Computed values

[r²SCAN] monoclinic Zr5ScN4 (C2/m, no. 12): elastic constant (C44) = 80.5 GPa, elastic constant (C55) = 89.2 GPa, elastic constant (C66) = 126 GPa, elastic constant (C15) = -12.7 GPa, elastic constant (C25) = 14.2 GPa, elastic constant (C35) = 18.2 GPa
[r²SCAN] orthorhombic BiSrLi (Pnma, no. 62), neutral Bi monovacancy (V_{Bi}), supercell size: 24 atoms: net spin moment of the cell = 1 μB, largest spin moment on one atom = 0.065 μB
[r2SCAN + spin-orbit coupling] tetragonal Sr3BN3 (P4/mmm, no. 123) (remark: The undoped crystal's own electrons and holes change the coefficient by 10 μV/K or more up to 10¹⁸ per cm³ at 900 K, and the second set's often at heavier doping and lower temperature too. Those values hang on the gap, and on giving electrons and holes the same relaxation time. r2SCAN usually makes a gap too narrow. HSE06 gives these bands a gap of 1.30 eV): undoped conductivity over relaxation time (600 K) = 0.0014 ×10¹⁸ per Ω m s, undoped conductivity over relaxation time (900 K) = 0.040 ×10¹⁸ per Ω m s
[HSE] MgZnTe2, (110) film, about 11 Å thick, with S for the outermost Te: computed band gap = 2.41 eV
[HSE] Mg2Cd3TeS4 (I-4m2), interstitial H: transition level above valence band (+1/-1) = 1.23 eV, transition level below conduction band (+1/-1) = 0.54 eV
[SevenNet-l3i5 (machine-learned potential)] MgO (R3m): volume = 12.3 Å³ per atom; vs measured: MgO (Fm-3m): volume 9.34 Å³/atom (300 K, diffraction)
[r2SCAN+rVV10 shifted to the HSE06 gap] triclinic InAg2AsSe4 (P1, no. 1): refractive index at 589 nm (at 15° from a) = 3.84, refractive index at 589 nm (at 31° from b) = 4.62, refractive index at 589 nm (at 37° from c) = 4.69
[r²SCAN] Au6GaAl (I4/mmm): interband ε2 (0.5 eV) = 90, interband ε2 (0.75 eV) = 39, interband ε2 (1 eV) = 21, interband ε2 (1.25 eV) = 14, interband ε2 (1.5 eV) = 12, interband ε2 (2 eV) = 9.7